Calculated properties

orthorhombic FePt (space group Pmma, no. 51) by PET-OMat-S (machine-learned potential) => cell volume per atom 14 Å3/atom [observed: FePt (P4/mmm): volume 13.70 Å³/atom (diffraction)]
Au4In3Sn2Sb (space group P3m1) by SevenNet-l3i5 (machine-learned potential) => cell volume per atom 25 Å3/atom
orthorhombic Dy2Pd2Ga (space group Immm, no. 71) by r²SCAN => cell volume per atom 20 Å3/atom
rhombohedral Ti4V(PO4)6 (space group R-3, no. 148) by r2SCAN+U => cell volume per atom 13 Å3/atom
LaMgSi (space group C2/m) by r²SCAN => cell volume per atom 25 Å3/atom
monoclinic Sr6AgN (space group C2/m, no. 12) by HSE06 => cell volume per atom 41 Å3/atom
orthorhombic Fe11Si (space group Cmmm, no. 65), external pressure of 9 GPa by r²SCAN => cell volume per atom 11 Å3/atom
C4H16N10O6Se (space group P-1) by r2SCAN+rVV10 => cell volume per atom 9 Å3/atom [observed: volume 9.23 Å³/atom (120 K, diffraction)]
trigonal CoNi3Sn2 (space group P-3m1, no. 164), (0001) in-plane biaxial strain of -1.2% by r²SCAN => cell volume per atom 13 Å3/atom
monoclinic Fe5Ni6Si (space group C2/m, no. 12) by r²SCAN => cell volume per atom 11 Å3/atom
Tl4YNp3Se8 (space group R-3m) by r2SCAN+rVV10 => cell volume per atom 30 Å3/atom
tetragonal Ca5CuIn4 (space group P4/mmm, no. 123) by r²SCAN => cell volume per atom 27 Å3/atom
trigonal Hf2W7 (space group P-3m1, no. 164), (0001) in-plane biaxial strain of -1% by PBEsol => cell volume per atom 16 Å3/atom
tetragonal Bi2Sc2O (space group P4/mmm, no. 123), external pressure of 8 GPa by MACE-MPA-0 (machine-learned potential) => cell volume per atom 21 Å3/atom
rhombohedral Cu2ZrCl6 (space group R-3, no. 148) by PET-OMat-S+D3(BJ) (machine-learned potential) => cell volume per atom 22 Å3/atom
trigonal AlB2P3 (space group P3m1, no. 156), -1.5% [0001] uniaxial strain by OFR2 => cell volume per atom 14 Å3/atom